DFT results

Compound  Symmetry  Case  expt.  Theory  Computed energy band gap [eV]
NaZr2AsTe2  R-3m  (11-20) surface, 5.9 Å film  -  HISS+SOC  0.00
La6MgGe2S14  P3  -  -  DFT-HSE06  2.83
SrHgO$_2$  R$\bar{3}$m  -  -  DD-r²SCANH with spin-orbit coupling  5.15
Ni$_3$GeS$_4$  Amm2  -  -  DFT-HSE06  0.00
Sr$_2$TeSe$_2$  I4/mmm  under 4 GPa  -  M08-HX  3.96
litharge (PbO)  -  -1.5% equibiaxial strain in (110)  unstrained PbO (tetragonal alpha-PbO, P4/nmm): band gap = 1.9 eV (optical measurement)  mTASK  2.28
Cu$_4$GeSe$_4$  R3m  -  -  DFT-HSE06  0.00
Na$_3$PuV$_2$S$_6$  C2/m  -  -  DFT-HSE06  0.89
C8H2Cl2O4Zn  P21/c  -  -  DFT-HSE06  4.00
monoclinic NiO₆ReSr  C2  -  -  DFT-HSE06  2.62
Zr2PdPt5  Pbam  -  -  DFT-r2SCAN  0.00
CaF2  Fm-3m  -3% biaxial strain in the (110) plane  unstrained CaF2 (Fm-3m): band gap = 12.0 eV  DFT-HSE06  9.44
Mn$_3$O$_5$(OH)  Cm  -  -  DFT-HSE06  2.19
KZn2(HPO4)(PO4)  P-1  -  -  DFT-HSE06  6.02
C2H10K4N2OPbSe4  P-1  -  -  DFT-HSE06  2.23
C$_{11}$H$_{20}$Cl$_3$GaN$_2$  P$\bar{1}$  -  -  r²SCAN+rVV10  4.36
tetragonal KBH$_4$  -  -  -  DFT-HSE06  7.42
Cd2TeS  P-4m2  -  -  G0W0 with spin-orbit coupling  1.42
Ti$_3$Au$_2$NiGaAl$_2$  Amm2  -  -  HSE12s  0.00
V$_2$Si  I4/mmm  -  -  DFT (LDA)  0.00
Ga$_3$BN$_4$  P$\bar{4}$3m  -  -  B3LYP  4.13
MgNbO$_3$F  C2/m  -  -  DFT-HSE06  6.03
(100)-oriented In$_8$Al surface  I4/mmm  slab thickness = 5.1 Å  -  DFT-HSE06  0.00
BaRh$_2$GeAs  I4mm  -  -  DFT-r2SCAN  0.00
RbBeCl$_3$  Cmc2$_1$  [001] axis strained by +2.4%, remaining dimensions unchanged  -  HISS  7.34
Cd9Br16  R-3  -  -  DFT-HSE06  1.09
Cs$_2$AuBr  R3m  constrained to the Cs$_2$AuI lattice  -  DFT-PBEsol  2.87
VMnH$_4$  P4/mmm  -  -  DFT-HSE06  0.00
GaTi$_2$VO$_8$  P2/c  -  -  r²SCAN+rVV10  2.20
ZrNbMo$_2$Si$_2$  Pmn2$_1$  -  -  HISS  0.00
RbLuCdSe3  Cmcm  -  -  DFT-HSE06  3.01
KCu$_2$(SO$_4$)$_2$(OH)·H$_2$O  Cm  -  -  DFT-HSE06  4.18